Simulation summary

orthorhombic LiNpSb2O8 (Cmmm) by DFT (r2SCAN) -> average electron effective mass 1.30 m₀
tetragonal Mg4CdS5 (I-4m2) by DFT (r2SCAN) -> average electron effective mass 0.30 m₀
ScGe2TaO8 (I-4m2) by mTASK -> average electron effective mass 1.82 m₀
Cs2GeClBr3 (Immm) by WC -> average electron effective mass 0.20 m₀
rhombohedral CBrN (R3m) by r2SCAN+rVV10 (remark: doubtful) -> average electron effective mass 1.01 m₀
BaCa3Mg4Sb4H4 (I4mm) by vdW-DF2 -> average electron effective mass 0.34 m₀
tetragonal Bi2O2Se (I4/mmm), +2.25% shear strain between [001] and [100] by LDA (VWN) -> average electron effective mass 0.16 m₀; vs measured: unstrained Bi2O2Se (body-centred tetragonal, I4/mmm): electron mass = 0.14 m_e (single crystal, in the basal plane, 10 K, ARPES)
monoclinic Al4SbAs3 (P2_1) by DFT (r2SCAN) -> average electron effective mass 0.08 m₀
orthorhombic CrThSe3 (Pnma) by DFT (r2SCAN) -> average electron effective mass 1.50 m₀
orthorhombic ZnVO3 (Cmcm) by DFT (r2SCAN) (remark: doubtful) -> average electron effective mass 1.85 m₀
monoclinic CsNaYCl5 (C2/c) by r2SCAN+rVV10 -> average electron effective mass 2.00 m₀
RbCu2I3 (Pnma) by r2SCAN+rVV10 -> average electron effective mass 0.29 m₀
monoclinic Na2MnFe2(PO4)3 (C2/c) by r2SCAN+U -> average electron effective mass 13.00 m₀
orthorhombic ZnCrO4 (Cmcm) by DFT (r2SCAN) -> average electron effective mass 2.30 m₀
triclinic C12H33F12N6NaO12Si2 (P-1) by r2SCAN+rVV10 -> average electron effective mass 8.40 m₀
tetragonal LaUO2I2 (P4mm) by r2SCAN+rVV10 -> average electron effective mass 1.10 m₀